Simulation summary

| crystal | symmetry | case | experimental value | functional | result |
|---|---|---|---|---|---|
| B2 NiHf | Pm-3m | - | - | PBEsol+DMFT | electronic heat capacity coefficient 4.384 mJ/(mol K²) |
| CoRuScP2(1 0 0) | I-4m2 | 5.7 Å thin film | - | PBEsol+DMFT | electronic heat capacity coefficient 11.005 mJ/(mol K²) |
| Ga2Ni2Ba | Fddd | - | - | r²SCAN | energy above hull (E_hull) 52 meV per atom; cohesive energy E_c 3.77 eV/atom; density of states at the Fermi energy 0.61 per eV per atom; γ_bare 7.20 mJ/(mol K²); crystal density 6.47 g/cm³ |
| cubic lutetium dihydride | - | - | Sommerfeld coefficient = 2.1 mJ/(mol K²) (with about 5% of lutetium metal in the powder, below 7 K, from the heat capacity, on cold-pressed powders) | r²SCAN | EPC constant λ 0.32; partial λ of the lowest three phonon branches relative to λ_tot 75 %; SC transition temperature (Tc) 0.00 K; superconducting critical temperature T_c (anisotropic calculation) 0.00 K; phonon-enhanced Sommerfeld coefficient 1.7 mJ/(K² mol of formula units); sum of the spin-up and spin-down DOS at the Fermi energy 0.18 per eV per atom |